Computed values

| Compound | Space group | Case | Functional | Remark | Result | expt. |
|---|---|---|---|---|---|---|
| NbPdSi(001) slab | No. 62 | Pd-terminated, with Si beneath | r²SCAN | - | electron work function 4.4 eV | - |
| HfNb2Se6 | C2/m | - | r2SCAN+rVV10 | - | net spin moment 0.0 μ_B/atom | - |
| K2USn2S6 | No. 12 | - | HSE06 | - | calculated lowest direct bandgap 1.49 eV; calculated band-gap energy (incl. SOC) 1.15 eV; calculated Eg^dir (with SOC) 1.21 eV | - |
| Pt3Au | Pm-3m | - | MACE-MPA-0 (machine-learned potential) | - | E_f 0.1 eV per atom | - |
| C13H19AlCl2N2 | No. 15 | - | r2SCAN+rVV10 | - | ΔE_hull 137 meV/atom; cohesive energy per atom 4.59 eV per atom; crystallographic density Dx 1.31 g/cm3 | - |
| NiTi4(PO4)6 | R-3 | at 600 K | r2SCAN+U | - | lattice component of thermal conductivity (κl) 1.8 W/m·K; κ_lat without phonon-isotope scattering 1.8 W/m·K; phonon thermal conductivity κph in grains of size 100 nm 1.7 W/m·K; lattice thermal diffusivity (D_lat) 0.63 mm²/s; CV per unit volume 2.86 MJ/(m³ K); anharmonic phonon line width in % of frequency (heat-capacity-weighted average) 6.2 | - |
| YAuInGa4 | No. 123 | - | PBEsol | - | ρ(300 K) 23 μΩ-cm | - |
| Hf5Si3/InAs (001) | - | - | r2SCAN with HSE06 band edges | this method failed its lab check | n-type SBH -0.27 eV; p-type SBH 0.52 eV | - |
| Hf2Si/Si (110), with Ti segregated at the interface | - | - | r2SCAN with HSE06 band edges | this method failed its lab check | n-type SBH 0.29 eV; p-type SBH 0.82 eV | - |
| Ba2TiS4 | Pnma | - | r2SCAN+rVV10 | - | Ba 5p PDOS per atom integrated over occupied states 6.0; centre of gravity of the occupied Ba 5p states with respect to the top of the valence band -12.08 eV; Ti 3d PDOS per atom integrated over occupied states 2.7; S 3p PDOS per atom integrated over occupied states 5.0; centre of gravity of the occupied S 3p states with respect to the top of the valence band -1.66 eV | - |
| CoIr3 | No. 123 | - | r²SCAN | - | average partial charge on cobalt by Bader partitioning 0.45 e; average partial charge on iridium by Bader partitioning -0.15 e | - |
| Ba3SnSe4Cl2 | No. 36 | - | r²SCAN | - | E_f -2.0 eV per atom | - |
| rock salt YN | No. 225 | +0.8% biaxial strain parallel to (110) | GW (G0W0@r2SCAN) | - | calculated min. direct gap 1.258 eV | unstrained YN (Fm-3m): smallest direct gap 1.45 eV (powder, optical absorption edge) |
| Ni16P32S | No. 146 | non-spin-polarized | r²SCAN | - | crystallographic density Dx 4.89 g/cm3; cohesive energy per atom 4.15 eV per atom; D(EF) 0.242 per eV per atom | - |
| Ag2Ni2RhO6 | C2/m | - | r2SCAN+U | - | volume dependence of the magnetic moment, ∂ln m/∂ln V 1.92; bulk modulus 103 GPa | - |
| γ-TiAl | No. 123 | - | r2SCAN, with independent particles | - | optical constant k of the film at 248 nm 2.01; film refractive index at 248 nm 2.51 | - |